| compound | symmetry | method | result | experimental value |
|---|---|---|---|---|
| Pd8AuIn2 | C2/m, no. 12 | DFT-PBEsol | DOS near E_F (about ±0.4 eV) 0.669 states/eV per atom; Voigt–Reuss–Hill shear modulus 53.77 GPa; aggregate Young's modulus Y (VRH) 146.3 GPa; Poisson's ratio (Hill) 0.360; aggregate compressional wave velocity V_P 4.462 km s⁻¹; polycrystalline transverse sound velocity 2.085 km s⁻¹ | - |
| hexagonal lanthanum oxysulfide | - | DFT (r2SCAN) | formation energy per atom -3.5 eV/atom | formation enthalpy = -1724 kJ/mol (powder, average of compiled experimental values) |